First-principles data

| Crystal | Symmetry | System | Functional | Remark | Result | measured |
|---|---|---|---|---|---|---|
| V2TiZr2N5 (vanadium titanium zirconium nitride) | R3m, No. 160 | - | DFT-PBEsol | - | mean atomic volume 10 Å3/atom | - |
| ordered In0.8Al0.2P0.6As0.4 | Imm2, No. 44 | - | DFT-PBEsol | - | CBM effective mass 0.05 m_0 | - |
| Y6IrSb2 (yttrium iridium antimonide) | P-62m, No. 189 | - | r2SCAN+rVV10 | - | shear elastic modulus 34.4 GPa; Young's modulus (Y) 89.0 GPa; Poisson's ratio (μ) 0.29; density 6.61 g cm⁻³; B 71.7 GPa; universal anisotropy factor A_U 0.54 | - |
| intermetallic BaAg6Sn4 | P-6m2, No. 187 | - | DFT (r2SCAN) | - | free-carrier plasma energy without interband screening 4.67 eV; unscreened plasma energy (minimum over polarisation directions) 4.34 eV; lowest bulk plasmon energy 10.84 eV; plasmonic quality factor −ε_1/ε_2 at 633 nm 0.89; fraction of incident sunlight absorbed by an opaque specimen 30 %; fraction of daylight transmitted by a 10-nm-thick film 33 % | - |
| BaCaMnO4 (barium calcium manganese oxide) | I4mm, No. 107 | lattice parameters set to BaSrMnO4 values | PBEsol+DMFT | - | largest local d moment surviving at long times in the paramagnet 2.948 Bohr magnetons; largest instantaneous d-shell magnetic moment 3.155 Bohr magnetons | - |
| cobalt monosilicide | Immm, No. 71 | [010], [001] shear strain component = +2.25% | MACE-MPA-0 (machine-learned potential) | without LO-TO splitting | highest Γ-point phonon frequency 422 cm-1 | unstrained CoSi (P213): highest zone-centre phonon = 420 cm⁻¹ (single crystal, infrared reflectivity) |
| Pt2In2Ga | Immm | - | DFT (r2SCAN) | - | electronic density of states N(E_F) with SO coupling 0.27 per eV per atom | - |
| intermetallic Ca2Ni3 | Cmce, No. 64 | - | DFT (r2SCAN) | - | 450 nm reflectance 54 %; 550 nm reflectance 54 %; 633 nm reflectance 56 %; 650 nm reflectance 56 % | - |
| C8H12MnN10O2 | Cc, No. 9 | - | hybrid DFT (HSE06) | - | calculated electronic band gap 4.5 eV | - |
| intermetallic LaSc4Cu5 | P4/mmm, No. 123 | - | r2SCAN, with independent particles | - | film extinction coefficient at 365 nm 2.01; refractive index n of the film at 365 nm 2.34 | - |
| ScZrTi2Sb2 | I4mm | - | DFT-PBEsol | - | c33 202.3 GPa; c44 58.36 GPa; Poisson's ratio (Voigt–Reuss–Hill average) 0.287; polycrystalline longitudinal sound velocity 5.357 km s⁻¹; transverse wave speed c_T in a polycrystalline solid 2.930 km s⁻¹; θ_D from elastic constants 357.9 K | - |
| tetragonal MgF2 (110)/cubic InAs (110) | - | - | r2SCAN+rVV10 with HSE06 band edges | - | VBM of MgF2 relative to InAs -6.37 eV; CBM of MgF2 relative to InAs 2.97 eV | - |